Calculated properties

Compound; Symmetry; Case; Functional; Result; experimental value
rock-salt tin telluride; Fm-3m; under 3 GPa; PBEsol; "longitudinal acoustic velocity (polycrystalline average) 3.899 km s⁻¹; polycrystalline shear wave velocity 2.203 km s⁻¹; θD from the mean sound velocity 236.5 K"; "SnTe (Fm-3m) at ambient pressure: longitudinal speed of sound = 3005 m/s, transverse speed of sound = 1750 m/s, or 1.75 km/s (ultrasonic pulse echo); SnTe (cubic NaCl, Fm-3m) at ambient pressure: Debye temperature = 175 K (calorimetric, 3-D Debye fit to heat capacity, 50 K to room temperature)"
K2CuP; Cmcm; -; HSE06 with spin-orbit coupling; "difference between the direct and fundamental band gaps (HSE06+SOC) 0.11 eV; decrease in the HSE06 bandgap on including SOC 0.00 eV"; -
barite-type rubidium perchlorate; -; -; r2SCAN+rVV10; cell volume per atom 15.9 Å³ per atom; volume = 16.82 Å³/atom (diffraction)
strontium perrhenate (SrRe2O8); I4/m; -; r2SCAN+rVV10; net magnetic moment μ 0.00 μB per atom; -
AlCu3; P-6m2; -; PET-OMat-S (machine-learned potential); E_f -0.05 eV atom⁻¹; AlCu3 (phase not stated): formation enthalpy = -16.8 kcal/mol (298 K)
rubidium tantalate (RbTaO3); P4mm; -; r²SCAN; E_f -2.83 eV atom⁻¹; -
Zr3N3SeCl; R-3m; -; r2SCAN+rVV10; "calculated density 5.58 g/cm3; decomposition energy ΔEd (compound minus competing phases) 1 meV atom⁻¹; E_coh 6.58 eV atom⁻¹"; -
C54-titanium disilicide; -; uniaxially strained by +1.5% along [010]; PBEsol; "maximum first-shell bond length around titanium 2.792 Å; mean ε_trans -0.087 %"; -
Bi2GeTeO8; P-1; -; PBEsol; net magnetic moment μ 0.00 μB per atom; -
2H-SiC; P63mc; +1% biaxial strain in the (0001) plane; PBEsol; out-of-plane strain normal to (0001) -0.205 %; -
Li3Mn2Sn2; P4mm; -; r²SCAN; cell volume per atom 19.7 Å³ per atom; -
ordered Ga0.75Al0.25As; R3m; -; PET-OMAD-S (machine-learned potential); cell volume per atom 22.8 Å³ per atom; -